First-principles data

compound & symmetry & case & method & remark & result & measured \\
\hline
AgInSeS & I212121 & - & r²SCAN+rVV10, harmonic & - & first phonon band gap edge ratio from r2SCAN (upper/lower, 1 when there is no gap) 1.18; ZPVE (r²SCAN) 27.5 meV per atom; r2SCAN vibrational entropy at 298 K 165.2 J/(mol K) & - \\
Y-Pd-In compound YPd$_4$In$_6$ & I$\bar{4}$2m & - & r2SCAN meta-GGA & - & energy above hull (E$_{hull}$) 53 meV per atom; atomization energy per atom 3.76 eV/atom; electronic density of states at the Fermi level N(E$_F$) 0.33 per eV per atom; bare linear specific-heat coefficient γ$_b$ 8.5 mJ/(mol K²); mass per unit volume 8.32 g/cm3 & - \\
lutetium bismuth oxide LuBiO$_2$ & R$\bar{3}$m & - & r²SCAN, harmonic, at constant volume & - & harmonic heat capacity C$_V$ at 298 K (r2SCAN) 86.8 J/(mol K) & - \\
Hf-Ta-Ru compound HfTa$_2$Ru$_3$ & Cmmm & - & r2SCAN meta-GGA & - & energy above hull (E$_{hull}$) 70 meV per atom; atomization energy per atom 7.36 eV/atom; electronic density of states at the Fermi level N(E$_F$) 0.80 per eV per atom; bare linear specific-heat coefficient γ$_b$ 11.28 mJ/(mol K²); mass per unit volume 14.51 g/cm3; formation enthalpy with spin-orbit coupling -0.515 eV/atom & - \\
non-crystalline Si$_{46}$B$_{33}$H$_{21}$ (ρ = 2.183 g/cm³) & - & - & r²SCAN+rVV10 & a learned potential made the glass & vibrational contribution to the entropy at 300 K 1.54 k_B per atom; zero-point energy per atom 120 meV per atom & - \\
GdTaO4 & P2/c & - & r2SCAN meta-GGA & - & phonon contribution to the entropy (T = 50 K) 8.4 J/(mol K); phonon contribution to the entropy (T = 100 K) 31.8 J/(mol K); phonon contribution to the entropy (T = 200 K) 81.0 J/(mol K); phonon contribution to the entropy (T = 298 K) 122.4 J/(mol K); phonon contribution to the entropy (T = 600 K) 212.4 J/(mol K); phonon contribution to the entropy (T = 1000 K) 285.0 J/(mol K) & - \\
CoSn & P6/mmm & - & r2SCAN meta-GGA & - & energy above hull (E$_{hull}$) 52 meV per atom; atomization energy per atom 3.94 eV/atom; electronic density of states at the Fermi level N(E$_F$) 0.51 per eV per atom; bare linear specific-heat coefficient γ$_b$ 2.40 mJ/(mol K²); mass per unit volume 8.62 g/cm3 & - \\
terbium tungsten boride Tb$_3$WB$_7$ & Cmcm & - & r2SCAN meta-GGA & 4f levels left out & energy above hull (E$_{hull}$) 0.0 meV per atom; electronic density of states at the Fermi level N(E$_F$) 0.13 per eV per atom; bare linear specific-heat coefficient γ$_b$ 3.4 mJ/(mol K²); mass per unit volume 9.22 g/cm3; formation enthalpy with spin-orbit coupling -0.625 eV/atom & - \\
lanthanum scandium nitride LaSc$_2$N$_3$ & P2$_1$/m & - & PET-MAD, harmonic, on a structure that the potential relaxed and DFT didn't & - & upper-to-lower edge frequency ratio of the lowest phonon band gap (machine-learning potential, 1 if no gap) 1; zero-point vibrational energy (ZPVE) from a machine-learning interatomic potential 61.3 meV per atom; vibrational contribution to the entropy at T = 298 K (ML potential) 118.2 J/(mol K) & - \\
Ta-Co-Ag compound Ta$_4$Co$_7$Ag & R$\bar{3}$m & uniaxially strained by -1% along [1$\bar{1}$00] & PBEsol+DMFT & - & linear specific heat coefficient γ 49.37 mJ/(mol K²) & - \\
chromium boride CrB$_4$ & Immm & +0.8% biaxial strain parallel to (001) & PBEsol+DMFT & - & linear specific heat coefficient γ 1.490 mJ/(mol K²) & - \\
V-Mn compound V$_2$Mn & I4/mmm & - & PBEsol+DMFT & - & linear specific heat coefficient γ 4.056 mJ/(mol K²) & - \\
calcium zirconium selenide Ca$_2$ZrSe$_4$ & Pbam & - & r²SCAN+rVV10 & - & phonon contribution to the entropy (T = 50 K) 32.2 J/(mol K); phonon contribution to the entropy (T = 100 K) 95.2 J/(mol K); phonon contribution to the entropy (T = 200 K) 193.9 J/(mol K); phonon contribution to the entropy (T = 298 K) 259.0 J/(mol K); phonon contribution to the entropy (T = 600 K) 378.0 J/(mol K); phonon contribution to the entropy (T = 1000 K) 466.9 J/(mol K) & - \\
Sr2RhPtZn6 & Fm-3m & - & r2SCAN meta-GGA & - & energy above hull (E$_{hull}$) 72 meV per atom; atomization energy per atom 2.75 eV/atom; electronic density of states at the Fermi level N(E$_F$) 0.29 per eV per atom; bare linear specific-heat coefficient γ$_b$ 6.7 mJ/(mol K²); mass per unit volume 6.47 g/cm3; formation enthalpy with spin-orbit coupling -0.397 eV/atom & - \\
Cr-Mn-Ru compound CrMnRu$_2$ & Amm2 & - & r2SCAN meta-GGA & - & energy above hull (E$_{hull}$) 141 meV per atom; atomization energy per atom 4.76 eV/atom; electronic density of states at the Fermi level N(E$_F$) 0.67 per eV per atom; bare linear specific-heat coefficient γ$_b$ 6.32 mJ/(mol K²); mass per unit volume 9.63 g/cm3 & - \\
Ca-La-In compound Ca$_5$LaIn$_6$ & Cmmm & - & r2SCAN meta-GGA & - & energy above hull (E$_{hull}$) 6 meV per atom; atomization energy per atom 2.99 eV/atom; electronic density of states at the Fermi level N(E$_F$) 0.47 per eV per atom; bare linear specific-heat coefficient γ$_b$ 13.3 mJ/(mol K²); mass per unit volume 4.94 g/cm3 & - \\
hexagonal BaTcO$_3$ & - & - & r2SCAN meta-GGA & - & phonon contribution to the entropy (T = 50 K) 8.5 J/(mol K); phonon contribution to the entropy (T = 100 K) 31.0 J/(mol K); phonon contribution to the entropy (T = 200 K) 76.5 J/(mol K); phonon contribution to the entropy (T = 298 K) 113.5 J/(mol K); phonon contribution to the entropy (T = 600 K) 190.5 J/(mol K); phonon contribution to the entropy (T = 1000 K) 251.5 J/(mol K) & - \\
zirconium cobalt silicide ZrCoSi & Cmcm & - & PBEsol+DMFT & - & linear specific heat coefficient γ 3.825 mJ/(mol K²) & - \\
Ba-Ca-Pd-Al compound BaCaPdAl & R3m & - & r²SCAN+rVV10 & - & energy above hull (E$_{hull}$) 110 meV per atom; atomization energy per atom 3.60 eV/atom; electronic density of states at the Fermi level N(E$_F$) 0.77 per eV per atom; bare linear specific-heat coefficient γ$_b$ 7.24 mJ/(mol K²); mass per unit volume 3.89 g/cm3 & - \\
PbEuTeO6 & P312 & - & r2SCAN meta-GGA & - & energy above hull (E$_{hull}$) 95 meV per atom; atomization energy per atom 4.36 eV/atom; electronic density of states at the Fermi level N(E$_F$) 0.50 per eV per atom; bare linear specific-heat coefficient γ$_b$ 10.62 mJ/(mol K²); mass per unit volume 7.23 g/cm3; formation enthalpy with spin-orbit coupling -1.629 eV/atom & - \\
yttrium scandium gallium oxide Y$_2$Sc$_2$Ga$_2$O & I4/mmm & - & r2SCAN meta-GGA & - & energy above hull (E$_{hull}$) 0.0 meV per atom; atomization energy per atom 5.01 eV/atom; electronic density of states at the Fermi level N(E$_F$) 0.21 per eV per atom; bare linear specific-heat coefficient γ$_b$ 3.43 mJ/(mol K²); mass per unit volume 4.95 g/cm3 & - \\
MgY3O & Pm-3m & - & r2SCAN meta-GGA & - & minimum optical phonon frequency ω$_{min}$ at the Γ point (imaginary modes negative) 131.9 cm⁻¹; average linear thermal expansion coefficient at 300 K 10.75 10⁻⁶/K; Gruneisen gamma at 300 K 1.392; constant-pressure heat capacity at 300 K 118.95 J/(mol K); entropy at 298.15 K 158.75 J/(mol K) & - \\
calcium silver germanide Ca$_3$Ag$_2$Ge$_2$ & Pbcm & - & r2SCAN meta-GGA & - & energy above hull (E$_{hull}$) 26 meV per atom; atomization energy per atom 3.35 eV/atom; electronic density of states at the Fermi level N(E$_F$) 0.15 per eV per atom; bare linear specific-heat coefficient γ$_b$ 2.52 mJ/(mol K²); mass per unit volume 4.86 g/cm3 & - \\
TlSbO$_2$ & C2/c & - & r²SCAN+rVV10 & - & isochoric heat capacity C$_V$ at T = 50 K 33.2 J/(mol K); isochoric heat capacity C$_V$ at T = 100 K 51.2 J/(mol K); isochoric heat capacity C$_V$ at T = 200 K 73.6 J/(mol K); isochoric heat capacity C$_V$ at T = 298 K 84.8 J/(mol K); isochoric heat capacity C$_V$ at T = 600 K 95.2 J/(mol K); isochoric heat capacity C$_V$ at T = 1000 K 98.0 J/(mol K) & - \\
Y-Fe-Pt compound Y$_3$FePt$_{12}$ & P4/mmm & - & r2SCAN meta-GGA & - & energy above hull (E$_{hull}$) 13 meV per atom; atomization energy per atom 6.18 eV/atom; electronic density of states at the Fermi level N(E$_F$) 0.65 per eV per atom; bare linear specific-heat coefficient γ$_b$ 24.5 mJ/(mol K²); mass per unit volume 16.68 g/cm3; formation enthalpy with spin-orbit coupling -0.815 eV/atom & - \\
FeNi5 & C2/m & - & r2SCAN meta-GGA & - & energy above hull (E$_{hull}$) 30 meV per atom; atomization energy per atom 4.71 eV/atom; electronic density of states at the Fermi level N(E$_F$) 0.80 per eV per atom; bare linear specific-heat coefficient γ$_b$ 11.22 mJ/(mol K²); mass per unit volume 9.01 g/cm3 & - \\
La3NiInS7 & P63 & - & r2SCAN meta-GGA & - & isochoric heat capacity C$_V$ at T = 50 K 85 J/(mol K); isochoric heat capacity C$_V$ at T = 100 K 180 J/(mol K); isochoric heat capacity C$_V$ at T = 200 K 256 J/(mol K); isochoric heat capacity C$_V$ at T = 298 K 278 J/(mol K); isochoric heat capacity C$_V$ at T = 600 K 294 J/(mol K); isochoric heat capacity C$_V$ at T = 1000 K 298 J/(mol K) & - \\
Ti-Rh compound Ti$_2$Rh & I4/mmm & - & r2SCAN meta-GGA & - & EPC constant λ 0.16; relative contribution of the three lowest phonon branches to λ 34 %; critical temperature for superconductivity 0.00 K; T$_c$^aniso 0.00 K; γ (with electron-phonon mass enhancement) 3.3 mJ/(K² mol of formula units); Fermi-level density of states g(E$_F$) summed over spin 0.40 per eV per atom & Ti2Rh (phase not stated): Sommerfeld coefficient = 4.74 mJ/(mol K²) (low-temperature specific heat) \\
NbPdNO & P4/nmm & on the lattice of NbNiNO & PBEsol+DMFT & doubtful: differences from other cells or methods may come from unequal k-meshes, smearings or other settings & linear specific heat coefficient γ 0.568 mJ/(mol K²) & - \\
Zr2V2C3 & C2/m & - & PBEsol+DMFT & - & linear specific heat coefficient γ 8.407 mJ/(mol K²) & - \\
iron cobalt gallium germanide Fe$_4$Co$_8$Ga$_3$Ge & R$\bar{3}$m & - & r2SCAN meta-GGA & - & energy above hull (E$_{hull}$) 0.0 meV per atom; atomization energy per atom 4.55 eV/atom; electronic density of states at the Fermi level N(E$_F$) 0.26 per eV per atom; bare linear specific-heat coefficient γ$_b$ 9.6 mJ/(mol K²); mass per unit volume 8.87 g/cm3 & - \\
Ruddlesden–Popper Sr$_3$Ru$_2$O$_7$ & I4/mmm & - & PBEsol+DMFT & - & linear specific heat coefficient γ 59.10 mJ/(mol K²) & Sr3Ru2O7 (Ccce): Sommerfeld coefficient = 220 mJ/(mol K²) (by heat capacity) \\